Ba3Ir2O9 [P63/mmc, hexagonal]; HSE06 hybrid DFT; frequency of the highest optical mode at Γ calculated with the HSE06 hybrid functional, neglecting LO–TO splitting 810 cm^-1
Zr2Zn2GaAl [P-6m2, hexagonal], (11-20) slab, film thickness 8.5 Å; r²SCAN-L; work function Φ 4.36 eV
Cu6TaNbS8 [P-4m2, tetragonal]; r2SCAN meta-GGA; pressure coefficient of the highest-frequency mode 0.9 cm-1/GPa; mode Grüneisen parameter of the highest-frequency phonon 0.09; minimum Grüneisen coefficient of vibrational modes with wavenumbers of at least 50 cm-1 -0.06; K 43 GPa
HgInSCl [R3m]; r²SCAN+rVV10; effective hole mass parallel to the ab plane 0.67 m_e; hole effective mass along [001] 3.6 m_e
RbNa2AcBr6 [R3, rhombohedral]; r²SCAN+rVV10; energy above the convex hull 74 meV per atom; cohesive energy 3.60 eV per atom; density 4.00 g/cm^3; E_form (SOC) -2.011 eV per atom
CaSn2Sb [P4/mmm, tetragonal]; r²SCAN+rVV10; resistivity–mean free path product along the worst axis 13.3 ×10⁻¹⁶ Ω m²
SrSi7P10 [P1], holes; r²SCAN + spin-orbit coupling (remark: The undoped crystal's own electrons and holes change the coefficient by 10 μV/K or more up to 10¹⁹ per cm³ at 900 K, and the second set's often at heavier doping and lower temperature too. Those values hang on the gap, and on giving electrons and holes the same relaxation time. r2SCAN usually makes a gap too narrow. HSE06 gives these bands a gap of 1.36 eV); thermopower at 900 K for a doping level of 1e+18 cm⁻³ 176 uV/K; thermopower at 900 K for a doping level of 1e+19 cm⁻³ 495 uV/K; thermopower at 900 K for a doping level of 1e+20 cm⁻³ 306 uV/K; thermopower at 900 K for a doping level of 1e+21 cm⁻³ 110 uV/K
AgCuO2 [Pmmm, orthorhombic]; r2SCAN meta-GGA; stiffness matrix element C11 261 GPa; stiffness matrix element C12 74.9 GPa; stiffness matrix element C13 119 GPa; stiffness matrix element C22 118 GPa; stiffness matrix element C23 98.7 GPa; stiffness matrix element C33 189 GPa
ordered Mg0.75Cd0.25S [P-43m, cubic], hole transport; r²SCAN + spin-orbit coupling; thermopower at 300 K for a doping level of 1e+18 cm⁻³ 679 uV/K; thermopower at 300 K for a doping level of 1e+19 cm⁻³ 482 uV/K; thermopower at 300 K for a doping level of 1e+20 cm⁻³ 289 uV/K; thermopower at 300 K for a doping level of 1e+21 cm⁻³ 124 uV/K
PtGeTe [Pca21, orthorhombic]; r2SCAN meta-GGA; electron effective mass me* along the a direction 0.38 m_e; conduction-band effective mass along c 0.50 m_e; effective mass of electrons along the crystallographic b axis 0.76 m_e
Ba2Cu2US5 [C2/m, monoclinic]; r2SCAN meta-GGA; 300 K effective density of valence-band states NV 9.7e+19 per cm³; splitting between the top valence band and the next same-spin band 0.30 eV; separation of the valence-band edges of the two spin channels 0.53 eV
MgAl2H8 (magnesium tetrahydroaluminate) [P-3m1, trigonal], hole transport; HSE06 + spin-orbit coupling; maximum PF/τ at 300 K 31 ×10¹⁰ W/(m K² s); maximum PF/τ at 600 K 72 ×10¹⁰ W/(m K² s); maximum PF/τ at 900 K 90 ×10¹⁰ W/(m K² s)
CaAu4P2 [P42/mnm]; GGA-PBEsol; theoretical VBM–CBM gap 0.00 eV
MgZrRhZn [F-43m]; DFT-LDA; lowest ω_opt(Γ) (< 0 if imaginary) 105.6 cm^-1
Ba6Bi2Al12O27 [R3, rhombohedral]; HSE06 hybrid DFT; theoretical minimum vertical gap between the valence and conduction bands 4.72 eV; theoretical band gap including spin-orbit coupling 4.15 eV; theoretical Eg^dir (with SOC) 4.15 eV
Al5C3N [P63/mmc, hexagonal], antisite N on the Al sublattice, crystallographic site 4f, x/a = 1/3, y/b = 2/3, z/c = 0.05; r²SCAN with HSE06 band edges (remark: further charges may be stable); no-phonon line energy for hole trapping by the defect in charge state -3 1.66 eV; structural relaxation energy after a defect of charge -3 captures a hole 0.57 eV; mean phonon energy Eph for capture of a hole by the -3 charge state 68 meV; lower bound on the electron–phonon coupling strength (Huang–Rhys S) for hole capture at defect charge -3 8.4; classical hole capture barrier (q = -3) 0.53 eV; PL band maximum ħω_max for radiative capture of a VBM hole in charge state -3 1.10 eV
CsLiTeBr4Cl2 [C2, monoclinic]; G0W0+BSE; ground-state direct-exciton binding energy 1.284 eV; first bright exciton energy EX 3.655 eV; n_BSE(589 nm) 1.993
ScRh2Sn2 [Pmmn]; r2SCAN meta-GGA; imaginary part of the interband dielectric function at 3 eV 13; imaginary part of the interband dielectric function at 5 eV 11
Sc6ZrTiO2 [Cm, monoclinic], with the lattice vectors of Sc6HfZrO2; HSE06 hybrid DFT; theoretical VBM–CBM gap 0.00 eV
LaAg3 [Pmmn, orthorhombic]; r2SCAN meta-GGA; avg. Bader vol. (La) 22.9 Å3; avg. Bader vol. (Ag) 22.8 Å3
Y2PdPt3In2 [P3m1]; r2SCAN meta-GGA; plasma energy ħω_p 4.63 eV; Fermi velocity vF (rms) 5.34 ×10⁵ m/s; ρ·λ 13.6 ×10⁻¹⁶ Ω m²; ħω_p,min 3.83 eV; highest plasma frequency ωp in any direction 4.98 eV; ρλ product along the best axis 11.9 ×10⁻¹⁶ Ω m²
Mg2SiTe4 [I-42m]; GAM (remark: doubtful); hole conductivity effective mass (directional harmonic mean) 1.084 m_e
BAl3P3As [Pmm2, orthorhombic]; GFN1-xTB (tight binding); lowest ω_opt(Γ) (< 0 if imaginary) 53.19 cm^-1
InMg [P4/mmm, tetragonal]; GGA-PBEsol; average volume per atom 22.5 Å^3/atom [experiment: volume 23.03 Å³/atom (diffraction)]
TiNi2Cu [I-4m2, tetragonal]; r²SCAN+rVV10; ΔEf -0.34 eV per atom
B4 magnesium sulphide; SCAN+rVV10; average volume per atom 22.3 Å^3/atom [experiment: MgS (Fm-3m): volume 17.61 Å³/atom (diffraction)]
CaAuGa [Pnma, orthorhombic]; r2SCAN meta-GGA; stiffness matrix element C11 104 GPa; stiffness matrix element C12 36.4 GPa; stiffness matrix element C13 47.7 GPa; stiffness matrix element C22 140 GPa; stiffness matrix element C23 66.2 GPa; stiffness matrix element C33 112 GPa
rhombohedral Bi(0001)/orthorhombic Ag3Sn(100) interface; r²SCAN+rVV10; work of separation (WoS) 0.75 J m-2; shortest distance across the interface 2.88 angstrom; ΔΦ (Bi relative to Ag3Sn) -0.42 eV
AlTi2O5 [C2/m]; r2SCAN meta-GGA; density 3.88 g/cm^3; E_hull (compound itself excluded from the hull) 32 meV per atom; cohesive energy 6.64 eV per atom; DOS at the Fermi level 0.26 per eV per atom
Nb4Mo3Pt [Pmmm], +4.5% biaxial strain in the (001) plane, other dimensions held; MACE-MPA-0 (machine-learned potential); lowest ω_opt(Γ) (< 0 if imaginary) 52.87 cm^-1
Ag2Se (silver(I) selenide) [P212121, orthorhombic], (001) slab, Se termination above Ag; r2SCAN meta-GGA; outward relaxation of surface Se atoms relative to the slab center 0.34 angstrom
Nb [Fddd]; r2SCAN meta-GGA; wavelength at the reflectance minimum 430 nm; R at the reflectance dip 57 %